compound, source, volume of the unit cell [Å³]
"LiZn0.5Ti1.5O4 (alloy, spinel, P4332, 56 atoms per cell, with cation-ordering superstructure)", measured, 586.4
"VBr3 (R-3, hexagonal axes, 24 atoms per cell)", measured, 657.3
"AuNa2 (CuAl2 type (C16), I4/mcm, 12 atoms per cell)", measured, 301.7
"NaClO4 (H0_5 type, cubic, F-43m, Z = 4, 618 K)", measured, 368.6
"GaN (P63mc, 4 atoms per cell, diffraction)", measured, 46.1
"Cs3CoCl5 (K3_1, I4/mcm, Z = 4)", measured, 1227
"InP (F-43m, Z = 4, 300 K, Debye-Scherrer powder XRD)", measured, 202.2
"Sr2TiO4 (I4/mmm, 14 atoms per cell, diffraction)", measured, 190.1
"K14Fe4O13 (P21/c, Z = 2, diffraction)", measured, 1163
"TbB4 (P4/mbm, Z = 4, diffraction)", measured, 204.3
"YMnO3 (Pnma, Z = 4, experimental value quoted from Alonso et al.)", measured, 224
"MnSb (NiAs type (B8), P63/mmc, 4 atoms per cell, at about 50 at.% Sb, X-ray diffraction)", measured, 85.43
"EuB6 (CaB6 type, Pm-3m, Z = 1)", measured, 72.77
"H6CN2 (P21/c, Z = 4, diffraction)", measured, 288.7
"Rb6O (P63/m, Z = 4, single crystal, 223 K, X-ray diffraction)", measured, 1859
"BaZn2Ge2 (I4/mmm, 10 atoms per cell, powder, X-ray diffraction)", measured, 217.5